Calculated properties

PBEsol gives hexagonal tricobalt nitride ((10$\bar{1}$0) biaxial strain, ε = -1.6%) a volume of 9.1 Å³ per atom.

r²SCAN+U predicts that LiAlV$_4$O$_8$ (space group I$\bar{4}$, no. 82) has a volume of 10.1 Å³ per atom.

r2SCAN predicts that AgHg$_2$GaTe$_4$ (space group I$\bar{4}$2m, no. 121) ((001) biaxial strain, ε = -2.25%) has a volume of 32.5 Å³ per atom.

PET-MAD-S 1.6 (machine-learned potential) predicts that Ta$_2$Ge (space group I4/mcm, no. 140) has a volume of 16.7 Å³ per atom.

r2SCAN predicts that KLi$_2$As (space group R3m, no. 160) has a volume of 25.3 Å³ per atom.

r2SCAN predicts that RuIrGa$_2$ (space group P4/mmm, no. 123) has a volume of 13.6 Å³ per atom.

r2SCAN gives MoO (space group P-1) a volume of 11.8 Å³ per atom.

r²SCAN+U gives Sc2GaTiO6 (space group P31m) a volume of 11.1 Å³ per atom.

r²SCAN+rVV10 predicts that hexacarbonylchromium (space group Pnma, no. 62) has a volume of 14.2 Å³ per atom. Experiment gives it a volume of 15.90 Å³/atom (diffraction).

OFR2 predicts that Ni$_4$HfSi$_3$ (space group Cmm2, no. 35) has a volume of 12.9 Å³ per atom.

MS2 predicts that Rb$_2$CuAuC$_4$ (space group Pmmm, no. 47) has a volume of 26.2 Å³ per atom.

AM05 predicts that Al$_2$B$_2$P$_3$As (space group P3m1, no. 156) has a volume of 16.2 Å³ per atom.

r2SCAN gives CaY$_2$Au$_3$ (space group P4/mmm, no. 123) a volume of 23.3 Å³ per atom.

r2SCAN predicts that Ag$_6$Ge$_2$O$_7$ (space group P2$_1$, no. 4) ([001] axis strained uniaxially by +1%) has a volume of 14.6 Å³ per atom. Experiment gives unstrained Ag6Ge2O7 (P21) a volume of 14.50 Å³/atom (diffraction).

r²SCAN+U gives YMoO$_3$ (space group Pnma, no. 62) a volume of 12.4 Å³ per atom.

r²SCANh predicts that Li$_8$TiTc$_{12}$N$_{24}$ (space group P2, no. 3) has a volume of 9.4 Å³ per atom.